Computed values

According to PBE0, KBrF6 (potassium hexafluorobromate) in Fm-3m has a calculated least direct gap of 6.23 eV, a density of 2.07 g/cm³ and an energy above competing phases of -22 meV/atom.
According to HSE06, ScTaO3F2 in Pc has a calculated least direct gap of 5.11 eV and a calculated band gap with spin-orbit coupling of 4.43 eV.
Experiment gives SnO2 (P42/mnm) a density of 7 g/cm³ (288 to 298 K). Experiment gives SnO2 (rutile, P42/mnm) a band gap of 3.5 eV. According to HSE06, fluorite-type SnO2 in Fm-3m has a calculated least direct gap of 3.34 eV, a density of 7.79 g/cm³ and an energy above competing phases of 306 meV/atom.
As measured, CsSn0.5Ge0.5Br3 (alloy, Pm-3m) has a band gap of 1.9 eV (diffuse reflectance). At the HSE06 level, ordered CsSn0.5Ge0.5Br3 in Pm shows a calculated least direct gap of 1.01 eV.